Within revPBE0, NaYSeTe (R3m) is found to have a calculated band gap of 2.81 eV.
Within r2SCAN+rVV10, amorphous Ge30Ga15Se55 (remark: a learned potential made the glass; its conductivities tend to be high) is found to have a Cahill-Pohl lower limit to the thermal conductivity at room temperature of 0.36 W/mK, a glass-limit thermal conductivity from Cahill's formula for T ≫ Θ_D of 0.36 W/mK, a longitudinal sound velocity v_l of 2.78 km/s and a transverse sound velocity of 1.55 km/s.
Ag2AuSn (I-4m2) was studied in r2SCAN, where its absorption cross section per unit volume of a small sphere in water from 400 to 700 nm equals 13 μm²/μm³ and its absorption cross section per unit volume of a small sphere in water from 700 to 1350 nm equals 3.5 μm²/μm³.
Within r2SCAN, CaCuAu4Al2 (R-3m, no. 166) (remark: metallic, and in good metals electrons carry most of the heat) is found to have a B/G ratio of 2.93, a v_l of 3.45 km/s, a transverse sound velocity of 1.67 km/s, a Debye-averaged speed of sound of 1.88 km/s, a Debye temperature T_D of 212 K and a minimum lattice contribution to the thermal conductivity of 0.54 W/mK.
Within r2SCAN, (101)-oriented NiSi contact on (111)-oriented silicon, with gallium substituted for silicon at the interface (1.95×10¹⁴ cm⁻²) (remark: an idealized interface; this method failed its lab check) is found to have an E_seg (from bulk Si) of -0.98 eV, a segregation energy from bulk NiSi of -0.40 eV, a dopant energy difference (NiSi interior minus Si interior) of -0.58 eV and an electron Schottky barrier height shift, doped minus undoped of 0.11 eV.
C17H17BrO5 (P21, no. 4) was studied in r2SCAN+rVV10, where its effective mass of electrons equals 7.00 mₑ.
Within SevenNet-0 (machine-learned potential), Ni2AuGa (P4/mmm, no. 123) is found to have a lowest zone-centre optic mode frequency (negative when imaginary) of 59.87 cm⁻¹.
Al16O23 (C2, no. 5) was studied in r2SCAN+rVV10, where its formation energy equals -3.26 eV/atom.
ZnCrP2O7 (P-1, no. 2) was studied in HSE06, where its ε_∞ equals 2.97, its index of refraction equals 1.72, its birefringence equals 0.030, its normal-incidence reflectance below the band gap equals 0.070 and its electronic dipole polarizability equals 11.6 Å³ per formula unit.
TaAu (P4/nmm) was studied in r2SCAN, where its Ta 5d orbital occupancy per atom equals 4.0, its centre of gravity of the occupied Ta 5d states with respect to the Fermi energy equals -2.30 eV, its Au 5d orbital occupancy per atom equals 9.6 and its centre of gravity of the occupied Au 5d states with respect to the Fermi energy equals -5.09 eV.
Al2Se3 (Cc, no. 9) was studied in GW (G₀W₀@r2SCAN), where its calculated smallest direct band-gap energy E_g,dir equals 3.57 eV, its VBM quasiparticle weight Z equals 0.78, its quasiparticle weight at the conduction band minimum equals 0.81, its calculated E_g (with SOC) equals 3.55 eV and its calculated spin-orbit-corrected direct band-gap energy equals 3.55 eV. Experiment gives it a band gap of 3.1 eV.
Within HSE06, CrSO4 (Cmcm, no. 63) is found to have a maximum absolute local magnetic moment on Cr (atomic-sphere integration) of 3.16 μ_B.